Computed values

Compound  Space group  Case  Method  Remark  Result  lab value
Sr2Pt7AlAs3  I-4m2  -  r2SCAN meta-GGA  -  calculated band gap including spin-orbit coupling 0.00 eV  -
MgRh2Ga  P4/mmm  -  r2SCAN meta-GGA  -  unscreened Drude plasma energy 5.79 eV; smallest principal Drude plasma energy ħω_p 5.43 eV; lowest plasmon energy 18.53 eV; LSPR quality factor −ε′/ε″ (λ = 633 nm) 0.10; total solar absorptance of an opaque surface 41 %; visible transmittance T_vis at a film thickness of 10 nm 28 %  -
Rb4Ce3YS8  R-3m  -  r2SCAN+rVV10 shifted to the HSE06 gap  -  direct absorption onset at α = 1 μm⁻¹ 3.07 eV; calculated E_onset − Eg 0.12 eV; direct absorption onset at α = 10 μm⁻¹ 5.41 eV; α at 589 nm (direct transitions only) 0.00 per μm; ideal solar conversion efficiency of a 0.5 micron thick PV cell without phonon-assisted absorption 3.5 %  -
SiO2 (101) (I-42d) on InF3 (0001) (R-3c)  -  -  r2SCAN+rVV10  -  minimum atom–atom distance between film and substrate 1.58 Å  -
lithium orthoborate  P2_1/c  F dopant on an O site (F(O)), Wyck. 4e, frac. coords 0.47 0.14 0.4, defect's lowest-energy growth limit  r2SCAN with HSE06 band edges  -  defect formation enthalpy with the Fermi energy at midgap 1.35 eV  -
largely disordered Rh3Zr on an a-ZrO2 substrate, interfacial oxygen 7 nm⁻²  -  -  r2SCAN with HSE06 band edges  a learned potential made the glass; doubtful  p-SBH 3.111 eV  -
TiCoNiIr  Pmmm  -  r2SCAN meta-GGA  -  magnetic moment 0.4 μB/atom  -
Hf2SnSe3Te3  P3m1  -  r2SCAN+D3(BJ)  -  atomic volume 29 Å^3/atom  -
Na4Np3TcN8  R-3m  -  r2SCAN meta-GGA  -  magnetic moment 0.0 μB/atom  -
RbCrPuO6  P2_1  -  HSE06 hybrid DFT  -  calculated minimum direct band gap 3.06 eV  -
Sc2OSeF2  R-3m  -  DFT (PBEsol)  -  static dielectric constant 23  -
YNiGa2Al2  Cmcm  -  r2SCAN meta-GGA  -  Y 4d partial density of states at the Fermi level per eV per Y atom 0.49; Ni 3d partial density of states at the Fermi level per eV per Ni atom 0.26; Ga 4s partial density of states at the Fermi level per eV per Ga atom 0.056; Ga 4p partial density of states at the Fermi level per eV per Ga atom 0.26; Al 3p partial density of states at the Fermi level per eV per Al atom 0.17  -
Mg2BeTeSe2  Imm2  -  r2SCAN+rVV10  -  E_f -1.1 eV per atom  -
V(PO4)F  C2/c  -  r2SCAN+U  -  E above hull 0.0 meV per atom; theoretical density 3.38 g/cm3  -
Na2CoGeO4  Pc  -  r2SCAN+U and HSE06  -  static dielectric constant 6  -
Bi5O7I  Ibca  -  HSE06 hybrid DFT  -  calculated minimum direct band gap 3.80 eV; calculated band gap including spin-orbit coupling 3.06 eV; calculated spin-orbit-corrected direct band-gap energy 3.18 eV  band gap 2.59 eV (orthorhombic, powder, UV-Vis diffuse reflectance)
MgRhPt  Imma  -  r2SCAN meta-GGA  -  C11 306 GPa; C12 93.9 GPa; C13 128 GPa; C22 266 GPa; C23 147 GPa; C33 236 GPa  -
Hf  P6/mmm  dilute Ba solute  r2SCAN meta-GGA  it replaces Hf  E_sol relative to the pure solute element 2.98 eV; volume change 11.1 Å³ per solute atom  -
Ca2Ni3AlSi4  P-4m2  -  r2SCAN meta-GGA  -  Vzz(Ca) 1.59 ×10²¹ V/m²; quadrupole asymmetry parameter for calcium 0.24; unsigned quadrupole coupling constant (QCC) of Ca 1.57 MHz; highest Ca NQR frequency 0.334 MHz; Vzz(Al) -0.91 ×10²¹ V/m²; quadrupole asymmetry parameter for aluminum 0.00  -
Cs3PbCd2Cl9  P-3m1  -  r2SCAN+rVV10 shifted to the HSE06 gap  -  static refractive index n(0) 1.84; high-frequency dielectric constant 3.38; RI at 589 nm 1.89; long-wavelength refractive-index anisotropy 0.006; birefringence Δn at 589 nm 0.007; constringence 23  -
Sr2InRuO6  P2_1/c  -  r2SCAN meta-GGA  -  G-modulus 70.8 GPa; modulus of elasticity in tension 185 GPa; Poisson's ratio σ 0.31; theoretical density 6.21 g/cm3; bulk modulus (K) 160 GPa; universal elastic anisotropy (AU) 0.07  -
MgCr2F12  P-1  -  r2SCAN+U+rVV10  -  mean Mg Bader volume 4.5 Å^3; mean Cr Bader volume 5.8 Å^3; mean F Bader volume 13.4 Å^3  -
MnAu3Ga  P2_1/m  ferromagnetic  DFT-LDA  -  magnetic moment 0.8 μB/atom  -
HfZrInC  R3m  -  r2SCAN meta-GGA  -  spectral reflectance R(λ) at 450 nm 43 %; spectral reflectance R(λ) at 550 nm 44 %; spectral reflectance R(λ) at 633 nm 46 %; spectral reflectance R(λ) at 650 nm 47 %  -